compound & space group & case & theory & remark & result & experimental value \\
\hline
Ni3Pt4Cu & Pmma & - & r²SCAN & - & plasma frequency 4.92 eV; rms Fermi velocity 3.71 ×10⁵ m/s; resistivity times mean free path 9.87 ×10⁻¹⁶ Ω m²; lowest plasma frequency 4.63 eV; highest plasma frequency 5.37 eV; resistivity times mean free path along best axis 8.20 ×10⁻¹⁶ Ω m² & - \\
tetragonal AgAu$_{2}$TaTe$_{4}$ & #111 & - & r2SCAN+rVV10 & - & energy of formation -0.20 eV per atom & - \\
glassy SiZrON (35 at.% Si, 3.5 at.% Zr, 30.8 at.% O and 30.8 at.% N) & - & - & r2SCAN+rVV10 & a learned potential made the glass; this method failed its lab check; its conductivities tend to be low & Allen-Feldman thermal conductivity (600 K) 1.27 W/(m K) & - \\
non-crystalline Co-Fe-B-Si (19 at.% Fe, 14 at.% B and 5 at.% Si, balance Co) & - & - & r²SCAN & a learned potential made the glass & density 8.042 g/cm³; mean coordination 12.305; mean bond length 2.452 Å; formation energy -0.004 eV/atom & - \\
hexagonal NbPtSi & #186 & with the lattice vectors of HfPtSi & PBEsol & - & resistivity times mean free path, ρλ (along c) 13.30 10⁻¹⁶ Ω m² & - \\
monoclinic Ag$_{7}$Au$_{5}$ & #12 & - & r²SCAN & - & energy of formation -0.04 eV per atom & - \\
Sr2AlWO6 & I4/mmm & - & r2SCAN+U shifted to the HSE06 gap & - & refractive index at long wavelengths 2.12; electronic permittivity 4.51; refractive index at 589 nm 2.21; birefringence at long wavelengths 0.066; birefringence at 589 nm 0.039; onset of direct absorption at 1 per μm 2.84 eV & - \\
thortveitite-type indium pyrosilicate & - & uniaxial strain ε = +2% along [001] & PBEsol & - & lattice constant a 6.601 Å; lattice constant b 8.587 Å; lattice constant c 4.826 Å; density 4.952 g/cm³; mean distance to the nearest neighbour 1.726 Å; shortest distance from Si to its first shell of neighbours 1.622 Å & In2Si2O7 (C2/m): a = 6.626, b = 8.604, c = 4.707 Å (single crystal, 300 K, single-crystal X-ray diffraction, on the paper's own axes); unstrained In2Si2O7 (C2/m): density = 5112 kg/m³ \\
rhombohedral InHfS$_{2}$ & #160 & - & r²SCAN & - & energy of formation -1.28 eV per atom & - \\
monoclinic lutetium disilicate (Lu$_{2}$Si$_{2}$O$_{7}$) & #12 & oxygen interstitial (O$_{\mathrm{i}}$) & DD-RSH-CAM & - & zero phonon line (hole capture at charge -1) 4.31 eV; relaxation energy (hole capture at charge -1) 4.21 eV & - \\
rhombohedral Sn$_{5}$Te$_{6}$ & #166 & (0001) surface plane & r²SCAN & - & surface energy 0.06 J/m² & - \\
HPTeO5 & P-1 & - & r²SCAN & - & mean Bader charge (H) 0.63 e; mean Bader charge (P) 3.87 e; mean Bader charge (Te) 2.55 e; mean Bader charge (O) -1.41 e & - \\